{"formula": "orthorhombic WRh2Cu", "sg": "Fmmm, No. 69", "xc": "PBEsol+DMFT", "Sommerfeld coefficient [mJ/(mol K²)]": 4.348}
{"formula": "rhombohedral Sc2Co3Zn", "sg": "R-3m, No. 166", "xc": "DFT (r2SCAN)", "energy above the convex hull [meV per atom]": 9, "E_coh [eV per atom]": 4.25, "D(E_F) [per eV per atom]": 0.61, "bare electronic specific heat coefficient γ [mJ/(mol K²)]": 8.58, "calculated density [g/cm^3]": 6.34}
{"formula": "tetragonal NiAgZn6", "sg": "P4/mmm, No. 123", "xc": "DFT (r2SCAN)", "energy above the convex hull [meV per atom]": 61, "E_coh [eV per atom]": 2.13, "D(E_F) [per eV per atom]": 0.24, "bare electronic specific heat coefficient γ [mJ/(mol K²)]": 4.56, "calculated density [g/cm^3]": 8.49}
{"formula": "MgZnSeS", "sg": "R3m", "xc": "DFT (r2SCAN)", "S_vib at 50 K [J/(mol K)]": 13.2, "S_vib at 100 K [J/(mol K)]": 40.0, "S_vib at 200 K [J/(mol K)]": 88.0, "S_vib at 298 K [J/(mol K)]": 122.8, "S_vib at 600 K [J/(mol K)]": 189.2, "S_vib at 1000 K [J/(mol K)]": 239.2}
{"formula": "monoclinic Nb2NiSe2S4", "sg": "C2/m, No. 12", "xc": "r2SCAN+rVV10", "S_vib at 50 K [J/(mol K)]": 21.6, "S_vib at 100 K [J/(mol K)]": 71.1, "S_vib at 200 K [J/(mol K)]": 171.0, "S_vib at 298 K [J/(mol K)]": 246.6, "S_vib at 600 K [J/(mol K)]": 394.2, "S_vib at 1000 K [J/(mol K)]": 506.7}
{"formula": "stannite-type Cu2HgSnSe4", "xc": "r2SCAN, harmonic, at constant volume", "molar heat capacity at constant volume at 298 K (harmonic, r²SCAN) [J/(mol K)]": 192.0}
{"formula": "tetragonal HfTiMoPd", "sg": "P4mm, No. 99", "xc": "PBEsol+DMFT", "Sommerfeld coefficient [mJ/(mol K²)]": 7.104}
{"formula": "orthorhombic Mn3SiC", "sg": "Cmcm, No. 63", "xc": "a learned potential, harmonic, at constant volume, without any electrons' part, on a structure that the potential relaxed and DFT didn't", "harmonic heat capacity at 298 K by a learned potential [J/(mol K)]": 101.5}
{"formula": "Al2WO6", "sg": "P-31m", "xc": "DFT (r2SCAN)", "S_vib at 50 K [J/(mol K)]": 2.7, "S_vib at 100 K [J/(mol K)]": 15.3, "S_vib at 200 K [J/(mol K)]": 61.2, "S_vib at 298 K [J/(mol K)]": 112.5, "S_vib at 600 K [J/(mol K)]": 237.6, "S_vib at 1000 K [J/(mol K)]": 344.7}
{"formula": "AuSn4 with 5 of 16 Sn atoms replaced by Bi", "xc": "DFT (r2SCAN)", "remark": "it fails the test of stability", "relative volume of formation [%]": -1.48, "enthalpy of formation [eV/atom]": -0.0377, "formation energy relative to competing phases [eV/atom]": 0.0651}
{"formula": "Pd2Ni3In2", "sg": "C2/m", "case": "+4.5% shear strain between [100] and [010]", "xc": "PBEsol+DMFT", "Sommerfeld coefficient [mJ/(mol K²)]": 18.543}
{"formula": "tetragonal Pt9ZnSn2", "sg": "P4/mmm, No. 123", "xc": "DFT (r2SCAN)", "energy above the convex hull [meV per atom]": 0.0, "E_coh [eV per atom]": 5.32, "D(E_F) [per eV per atom]": 0.58, "bare electronic specific heat coefficient γ [mJ/(mol K²)]": 16.4, "calculated density [g/cm^3]": 18.05, "formation energy per atom including spin-orbit coupling [eV per atom]": -0.358}
{"formula": "cubic IrBi3", "sg": "Im-3, No. 204", "xc": "r2SCAN+rVV10", "energy above the convex hull [meV per atom]": 0.0, "E_coh [eV per atom]": 3.86, "D(E_F) [per eV per atom]": 0.04, "bare electronic specific heat coefficient γ [mJ/(mol K²)]": 0.40, "calculated density [g/cm^3]": 12, "formation energy per atom including spin-orbit coupling [eV per atom]": 0.018}
{"formula": "monoclinic La2Fe2P2N(110) surface", "sg": "C2/m, No. 12", "case": "d_slab = 6.9 Å", "xc": "PBEsol+DMFT", "Sommerfeld coefficient [mJ/(mol K²)]": 23.415}
{"formula": "tetragonal SrAg2Ga2", "sg": "I4/mmm, No. 139", "xc": "DFT (r2SCAN)", "energy above the convex hull [meV per atom]": 96, "E_coh [eV per atom]": 2.91, "D(E_F) [per eV per atom]": 0.46, "bare electronic specific heat coefficient γ [mJ/(mol K²)]": 5.40, "calculated density [g/cm^3]": 6.62}
{"formula": "Ni2Be4Si", "sg": "P63mc", "xc": "DFT (r2SCAN)", "energy above the convex hull [meV per atom]": 3, "E_coh [eV per atom]": 4.52, "D(E_F) [per eV per atom]": 0.10, "bare electronic specific heat coefficient γ [mJ/(mol K²)]": 1.54, "calculated density [g/cm^3]": 4.90}
{"formula": "tetragonal ordered Zr0.5Ti1.5As", "sg": "I4mm, No. 107", "xc": "DFT (r2SCAN)", "energy above the convex hull [meV per atom]": 20, "E_coh [eV per atom]": 5.25, "D(E_F) [per eV per atom]": 0.51, "bare electronic specific heat coefficient γ [mJ/(mol K²)]": 3.63, "calculated density [g/cm^3]": 6.31}
{"formula": "hexagonal TiCoB", "sg": "P-62m, No. 189", "xc": "DFT (r2SCAN)", "energy above the convex hull [meV per atom]": 17, "E_coh [eV per atom]": 5.88, "D(E_F) [per eV per atom]": 0.27, "bare electronic specific heat coefficient γ [mJ/(mol K²)]": 1.95, "calculated density [g/cm^3]": 6.44}
{"formula": "AgMnI4", "sg": "I-4", "xc": "r2SCAN+U+rVV10", "energy above the convex hull [meV per atom]": 104, "D(E_F) [per eV per atom]": 0.68, "bare electronic specific heat coefficient γ [mJ/(mol K²)]": 9.66, "calculated density [g/cm^3]": 5.09, "formation energy per atom including spin-orbit coupling [eV per atom]": -0.411}
{"formula": "tetragonal Y2Co5GaB2", "sg": "P4/mbm, No. 127", "xc": "DFT (r2SCAN)", "energy above the convex hull [meV per atom]": 141, "E_coh [eV per atom]": 4.98, "D(E_F) [per eV per atom]": 0.29, "bare electronic specific heat coefficient γ [mJ/(mol K²)]": 6.8, "calculated density [g/cm^3]": 7.63}
{"formula": "rhombohedral LiMo3N4", "sg": "R3m, No. 160", "xc": "r2SCAN, harmonic, at constant volume", "molar heat capacity at constant volume at 298 K (harmonic, r²SCAN) [J/(mol K)]": 144.0}
{"formula": "columbite-type NiNb2O6", "xc": "r2SCAN+U", "C_v(50 K) [J/(mol K)]": 17.1, "C_v(100 K) [J/(mol K)]": 62.1, "C_v(200 K) [J/(mol K)]": 131.4, "C_v(298 K) [J/(mol K)]": 168.3, "C_v(600 K) [J/(mol K)]": 206.1, "C_v(1000 K) [J/(mol K)]": 217.8}
{"formula": "ZrPd9Te2", "sg": "P4/mmm", "xc": "DFT (r2SCAN)", "energy above the convex hull [meV per atom]": 79, "E_coh [eV per atom]": 4.33, "D(E_F) [per eV per atom]": 0.56, "bare electronic specific heat coefficient γ [mJ/(mol K²)]": 15.8, "calculated density [g/cm^3]": 10.84, "formation energy per atom including spin-orbit coupling [eV per atom]": -0.395}
{"formula": "amorphous hafnium silicon magnesium oxide (Hf0.57Si0.35Mg0.08O1.92)", "xc": "r2SCAN+rVV10", "remark": "a learned potential made the glass", "phonon entropy S_ph (T = 300 K) [k_B per atom]": 2.15, "energy of zero-point motion [meV per atom]": 80.9}
{"formula": "orthorhombic NdNiC2", "sg": "Amm2, No. 38", "xc": "DFT (r2SCAN)", "energy above the convex hull [meV per atom]": 0.0, "D(E_F) [per eV per atom]": 0.38, "bare electronic specific heat coefficient γ [mJ/(mol K²)]": 3.60, "calculated density [g/cm^3]": 7.12}
{"formula": "tetragonal BaGd2Sc2O7", "sg": "P4_2/mnm, No. 136", "xc": "DFT (r2SCAN)", "C_v(50 K) [J/(mol K)]": 44, "C_v(100 K) [J/(mol K)]": 113, "C_v(200 K) [J/(mol K)]": 203, "C_v(298 K) [J/(mol K)]": 245, "C_v(600 K) [J/(mol K)]": 283, "C_v(1000 K) [J/(mol K)]": 293}
{"formula": "tetragonal Sn4PSe3", "sg": "I4/mmm, No. 139", "xc": "r2SCAN+rVV10", "energy above the convex hull [meV per atom]": 78, "E_coh [eV per atom]": 3.49, "D(E_F) [per eV per atom]": 0.35, "bare electronic specific heat coefficient γ [mJ/(mol K²)]": 6.64, "calculated density [g/cm^3]": 6.10, "formation energy per atom including spin-orbit coupling [eV per atom]": -0.288}
{"formula": "monoclinic CuAu2F8", "sg": "P2_1/c, No. 14", "xc": "DFT (r2SCAN)", "S_vib at 50 K [J/(mol K)]": 38, "S_vib at 100 K [J/(mol K)]": 101, "S_vib at 200 K [J/(mol K)]": 212, "S_vib at 298 K [J/(mol K)]": 298, "S_vib at 600 K [J/(mol K)]": 471, "S_vib at 1000 K [J/(mol K)]": 606}
{"formula": "B2 TiCo", "sg": "Pm-3m", "case": "+2.25% shear strain between [001] and [110]", "xc": "PBEsol+DMFT", "Sommerfeld coefficient [mJ/(mol K²)]": 10.806}
{"formula": "tetragonal Ta5Ga3", "sg": "I4/mcm, No. 140", "xc": "DFT (r2SCAN)", "energy above the convex hull [meV per atom]": 18, "E_coh [eV per atom]": 6.36, "D(E_F) [per eV per atom]": 0.52, "bare electronic specific heat coefficient γ [mJ/(mol K²)]": 9.92, "calculated density [g/cm^3]": 13.9, "formation energy per atom including spin-orbit coupling [eV per atom]": -0.333, "observed": "formation enthalpy -0.2933 eV/atom (powder, direct synthesis calorimetry at 1373 K)"}
{"formula": "a-SiYON (30.5 at.% Si, 9.1 at.% Y, 32 at.% O and 28.4 at.% N)", "xc": "r2SCAN+rVV10", "remark": "a learned potential made the glass", "phonon entropy S_ph (T = 300 K) [k_B per atom]": 1.65, "energy of zero-point motion [meV per atom]": 98.2}
{"formula": "Eu2SnS4", "sg": "Pbam", "xc": "r2SCAN+rVV10", "energy above the convex hull [meV per atom]": 16, "E_coh [eV per atom]": 4.62, "D(E_F) [per eV per atom]": 0.65, "bare electronic specific heat coefficient γ [mJ/(mol K²)]": 10.71, "calculated density [g/cm^3]": 5.47, "formation energy per atom including spin-orbit coupling [eV per atom]": -1.690, "observed": "Eu2SnS4 (orthorhombic): density 4.95 g/cm³ (calculated from X-ray cell)"}